Simulation summary

Calculations on Mg2SnCdSe4 in C2/m (+1.5% biaxial strain in the (010) plane, other dimensions held) with GW (G₀W₀@PBEsol) yield a calculated electronic band gap of 0.8 eV.
With r2SCAN + SOC, we obtain for p-type carriers in CuErSrS3 in Cmcm, no. 63 a peak thermoelectric power factor per relaxation time at 300 K of 9.4 ×10¹⁰ W/(m K² s), a peak thermoelectric power factor per relaxation time at 600 K of 24 ×10¹⁰ W/(m K² s) and a peak thermoelectric power factor per relaxation time at 900 K of 34 ×10¹⁰ W/(m K² s).
With r2SCAN+rVV10, we obtain for C6H9Cl3O in P21/c, no. 14 a mean net atomic charge of C from Bader analysis of 0.22 e, a mean net atomic charge of H from Bader analysis of 0.05 e, a mean net atomic charge of O from Bader analysis of -1.23 e and a mean net atomic charge of Cl from Bader analysis of -0.19 e.
Calculations on a neutral missing S atom in AlPS2Se2 in P222, no. 16 (24 atoms per supercell, pure elements as reference) with r2SCAN+D3(BJ) yield an E_f of 2.1 eV.
With r2SCAN, we obtain for Sr2MgB2O6 in C2/m, no. 12 a Frohlich constant for electrons of 2.99, an electron polaron binding energy Ep of 187 meV, an electron polaron mass of 1.3 m_e, a hole Fröhlich coupling constant of 5.96 and a mean longitudinal optical phonon energy of 59 meV.
With r2SCAN+SOC, we obtain for the (110) surface of Ta3TiVC5 in I4mm (8.7 Å film) a work function of 3.7 eV.
Calculations on a missing Mg atom in Mg2SrS3 in P-3m1, no. 164 (under the most favorable growth conditions for the defect) with r2SCAN with HSE06 band edges (remark: further charges may be stable) yield a ΔEf(q = +4) with the Fermi energy at the VBM of 0.20 eV, a ΔEf(q = +3) with the Fermi energy at the VBM of 0.40 eV, a ΔEf(q = +2) with the Fermi energy at the VBM of 0.58 eV, a ΔEf(q = +1) with the Fermi energy at the VBM of 1.80 eV, a ΔEf(q = 0) with the Fermi energy at the VBM of 2.41 eV and a ΔEf(q = -1) with the Fermi energy at the VBM of 3.10 eV.
Calculations on Li2SiSe3 in Imm2, no. 44 with HSE12+SOC yield a calculated electronic band gap of 2.1 eV.
Calculations on SrTi2O5 in Cmcm with r2SCAN yield an average on-site force constant of Sr of 145 N/m, an average on-site force constant of Ti of 307 N/m and an average on-site force constant of O of 196 N/m.
Calculations on AlB2-type MgB2 in P6/mmm, no. 191 with PBE0 yield an incompressibility of 153 GPa. In the lab, MgB2 (P6/mmm) shows a bulk modulus of 143.9 GPa (ceramic, resonant ultrasound spectroscopy).
With r2SCAN, we obtain for Fe3AsN in I4/mcm an average Bader volume of Fe of 10.3 Å³, an average Bader volume of As of 18.7 Å³ and an average Bader volume of N of 9.9 Å³.
Calculations on PdLiPSe4 in I4/mcm, no. 140 with r2SCAN yield an E_above_hull of 48 meV/atom, a crystal binding energy relative to isolated atoms of 3.23 eV/atom and a crystal density of 4.34 g/cc.
With r2SCAN, we obtain for PbKIF2 in Cmcm, no. 63 an EFG tensor eigenvalue Vzz for I of -1.46 ×10²¹ V/m², an asymmetry parameter of the electric field gradient at I of 0.41, an absolute value of eQV_zz/h at the iodine nucleus of 24.3 MHz, a highest I NQR frequency of 7.08 MHz, an EFG tensor eigenvalue Vzz for F of 4.54 ×10²¹ V/m² and an asymmetry parameter of the electric field gradient at F of 0.67.
With r2SCAN, we obtain for Li2InAlF6 in Imm2 a me*[001] of 0.84 m_e, an electron effective mass me* along the a direction of 1.2 m_e and an electron effective mass along the b axis of 1.6 m_e.
Calculations on HfCaSi2O7 in C2, no. 5 (evaluated at temperature T = 600 K) with r2SCAN yield a κL of 1.9 W m-1 K-1, an isotopically pure lattice thermal conductivity of 1.9 W m-1 K-1, a lattice thermal conductivity of a polycrystal with 100 nm grains of 1.7 W m-1 K-1, a lattice contribution to the thermal diffusivity of 0.64 mm²/s, an isochoric volumetric heat capacity of 2.96 MJ/(m³ K) and an anharmonic phonon line width in % of frequency (heat-capacity-weighted average) of 7.7.
Calculations on an Al dopant on a Mg site in MgBa2C6O6N6 in R-3, no. 148 (at the chemical potentials of the host's decomposition phases) with r2SCAN with HSE06 band edges (remark: further charges may be stable) yield a defect formation energy at mid-gap of 1.32 eV.
Calculations on AgCe2LiO2Te2 in P-4m2, no. 115 with r2SCAN yield an n-type DOS effective mass of 1.8 m_e, an effective conduction band density of states (300 K) of 6e+19 cm^-3, an energy separation to the next conduction band of the same spin of 0.04 eV, a separation between the spin-up and spin-down conduction band minima of 0.60 eV, a mdh* of 18 m_e and a NV (300 K) of 2e+21 cm^-3.
Calculations on Sc4AsP2Se in P2/m, no. 10 with r2SCAN yield a Sc 3d partial density of states at the Fermi level per eV per Sc atom of 0.38, an As 4s partial density of states at the Fermi level per eV per As atom of 0.001, an As 4p partial density of states at the Fermi level per eV per As atom of 0.067, a P 3p partial density of states at the Fermi level per eV per P atom of 0.050 and a Se 4p partial density of states at the Fermi level per eV per Se atom of 0.050.
With r2SCAN, we obtain for Y2O2Te in I4/mmm a crystal density of 5.84 g/cc, an E_hull (compound itself excluded from the hull) of -108 meV/atom and a crystal binding energy relative to isolated atoms of 6.49 eV/atom.
Calculations on electrons as charge carriers in YBaS2F in P4/mmm, no. 123 with HSE06 + SOC yield a thermopower S with 1e+18 carriers/cm³ at 900 K of -551 uV/K, a thermopower S with 1e+19 carriers/cm³ at 900 K of -354 uV/K and a thermopower S with 1e+20 carriers/cm³ at 900 K of -173 uV/K.
Calculations on Cd2PbS3 in Imm2, no. 44 with PBEsol yield a ΔHf of -0.5 eV/atom.
Calculations on In6Se7 in P21/m, no. 11 with r2SCAN+rVV10 yield a one-dimensional r.m.s. amplitude of vibration of indium atoms at 0 K of 0.046 Å and a one-dimensional r.m.s. amplitude of vibration of selenium atoms at 0 K of 0.045 Å.
Calculations on interstitial Cd in Y3IrO6 in R-3 with r2SCAN, against HSE06's band edges yield a donor transition level below the conduction band minimum of 2.82 eV, an acceptor transition level relative to the valence band maximum of 1.03 eV and a trap depth of the deepest defect level, relative to the nearest band edge of 1.29 eV.
Calculations on the GaAsSb (31.25% Sb)/Al0.4375Ga0.5625As0.8125Sb0.1875 interface grown on In0.375Ga0.625As(001) with HSE06 + SOC yield a conduction band step from GaAs0.6875Sb0.3125 to Al0.4375Ga0.5625As0.8125Sb0.1875 of 0.325 eV, a valence band step from Al0.4375Ga0.5625As0.8125Sb0.1875 to GaAs0.6875Sb0.3125 of 0.320 eV, a calculated band gap Eg of GaAs0.6875Sb0.3125 of 0.778 eV and a calculated band gap Eg of Al0.4375Ga0.5625As0.8125Sb0.1875 of 1.422 eV.